Q: What does DFT (r2SCAN) give for FeRu5 [Amm2]?
A: The bulk modulus is 294 GPa.

Task: estimate the DD-RSH-CAM result for fluorine on the sulfur site in SrSbS2F [P-1] (Wyckoff position 2i (0.22, 0.96, 0.19)).
Answer: transition level above valence band (+1/-1) 2.17 eV and transition level below conduction band (+1/-1) 0.28 eV

Q: What does r2SCAN + SOC give for Cs3Y2Br9 [R-3c]?
A: The valence spin splitting is 0.00 meV, the valence spin splitting coefficient α is 0.00 eV Å, the conduction spin splitting is 0.00 meV and the conduction spin splitting coefficient α is 0.00 eV Å.

Task: estimate the DFT (r2SCAN) result for In5Te [Cmmm].
Answer: mean Bader basin volume (In) 27.0 Å³ and mean Bader basin volume (Te) 35.3 Å³

Q: What does r2SCAN + SOC give for HfTi2N4 [Cmcm] (remark: The undoped crystal's own electrons and holes change the coefficient by 10 μV/K or more up to 10²¹ per cm³ at 300 K, up to 10²¹ at 600 K and up to 10²¹ at 900 K, and the second set's often at heavier doping and lower temperature too. Those values hang on the overlap, and on giving electrons and holes the same relaxation time. r2SCAN can close a real gap. HSE06 gives these bands no gap)?
A: The undoped conductivity over relaxation time (c, 300 K) is 41 ×10¹⁸ per Ω m s, the undoped conductivity over relaxation time (c, 600 K) is 41 ×10¹⁸ per Ω m s and the undoped conductivity over relaxation time (c, 900 K) is 41 ×10¹⁸ per Ω m s.

Q: What does r2SCAN+rVV10 give for C16H19CrS2 [P-1]?
A: The mean electron effective mass is 8.10 electron masses.

Experimentally, Y3GaS6 (Cmc21) has a band gap of 2.88 eV (powder, optical absorption edge).
Task: estimate the r2SCAN+rVV10 result for Y3GaS6 [Cmc2_1].
Answer: calculated least direct gap 2.48 eV

Task: estimate the PET-OMAD-S (machine-learned potential) result for Ta2NbRu [P4/mmm] (-0.75% biaxial strain in the (100) plane) (remark: without LO-TO splitting).
Answer: highest zone-center phonon frequency 245 cm⁻¹

Task: estimate the r2SCAN+U result for magnesium cobaltite (MgCo2O4) [Fd-3m].
Answer: elastic constant (C11) 284 GPa, elastic constant (C12) 180 GPa and elastic constant (C44) 121 GPa

Q: What does DFT (r2SCAN) give for LaRe2Si2 [Imma]?
A: The formation energy is -0.58 eV per atom.

Task: estimate the DFT (r2SCAN) result for Zn5Ga4Al2 [C2/m].
Answer: width of hyperbolic range 0.00 eV and mean interband ε2 from 800 to 2500 nm 102

Task: estimate the HSE06, as a correction to r2SCAN+rVV10 result for the (10-10) surface of Cd5Te4Se [P3m1].
Answer: surface ionisation energy by HSE06 5.70 eV and surface electron affinity by HSE06 at the most stable face 4.46 eV

Q: What does GW (G₀W₀@PBEsol) give for In5Ga3S8 [Pm]?
A: The calculated band gap is 1.71 eV.

In experiments on CeN (Fm-3m), the formation enthalpy is -340.2 kJ/mol (oxide-melt drop solution calorimetry).
Q: What does RPA give for rock-salt cerium mononitride (geometry: r2SCAN)?
A: The formation energy is -1.58 eV per atom.

Q: What does DFT (PBEsol) give for Al2Se5 [I4/m]?
A: The calculated band gap is 1.67 eV.

Q: What does MS-PBEl give for Ca2NiPtGa [Imm2] (6 GPa)?
A: The density of states within about 0.2 eV of the Fermi level is 0.474 states/eV per atom.

Q: What does CAM-B3LYP give for LaFeF6 [Fm-3m] (-1.6% biaxial strain in the (110) plane)?
A: The volume is 19.1 Å³ per atom.

Q: What does r2SCAN + SOC give for holes in KTmS2 [R-3m]?
A: The highest power factor over relaxation time (with a coefficient of at least 100 microvolt per K, 300 K) is 8.2 ×10¹⁰ W/(m K² s).

Task: estimate the DFT (r2SCAN) result for LaAg2IrO6 [P2_1/c] (remark: has imaginary modes; without LO-TO splitting).
Answer: highest zone-center phonon frequency 713 cm⁻¹

Task: estimate the hybrid DFT (HSE06) result for C16H10ClN3O2Zn [P21/m].
Answer: calculated band gap 3.37 eV

Task: estimate the DFT (r2SCAN) result for Ag2GeTeO6 [P-31c] (at 600 K).
Answer: median free path (heat carriers) 1.5 nm, median speed (heat carriers) 2.4 km/s and median lifetime (heat carriers) 0.62 ps

Q: What does r2SCAN+rVV10 give for RbKMoSe4 [P2_1/m]?
A: The quadrupole coupling size (K) is 1.69 MHz, the highest NQR line (K) is 0.913 MHz, the field gradient Vzz (Mo) is 1.53 ×10²¹ V/m², the field gradient's asymmetry (Mo) is 0.71, the quadrupole coupling size (Mo) is 0.812 MHz and the highest NQR line (Mo) is 0.225 MHz.

Q: What does DFT (r2SCAN) give for LaLuSeS [Cm]?
A: The density of states within about 0.4 eV of the Fermi level is 0.423 states/eV per atom and the highest zone-centre vibration of the computed cell is 288.7 cm⁻¹.

Q: What does r2SCAN+rVV10 give for YCl3·6H2O [P2/c]?
A: The elastic constant (C44) is 7.5 GPa, the elastic constant (C55) is 12.2 GPa, the elastic constant (C66) is 13.7 GPa, the elastic constant (C15) is 3.9 GPa, the elastic constant (C25) is 1.5 GPa and the elastic constant (C35) is -2.3 GPa.